DFT results

Zn2SiO4 (I-42d), self-trapped hole | r²SCAN | trapping energy 0.47 eV | level above valence band 1.55 eV | distortion energy 1.08 eV | hopping barrier 0.05 eV
Au3 Zn1 (P4/mmm) | SOGGA11 | volume 16.8 Å³ per atom [observed: Au3 Zn1 (Cmce): volume 16.26 Å³/atom (diffraction)]
FeAgSn4 (I4/mcm) | r²SCAN | mean Bader basin volume (Fe) 14.3 Å³ | mean Bader basin volume (Ag) 20.0 Å³ | mean Bader basin volume (Sn) 24.0 Å³
Au5 Ge1 (C2) | r²SCAN | states at the Fermi level per eV per atom of its element (Au 5d) 0.085 | states at the Fermi level per eV per atom of its element (Ge 4s) 0.065 | states at the Fermi level per eV per atom of its element (Ge 4p) 0.42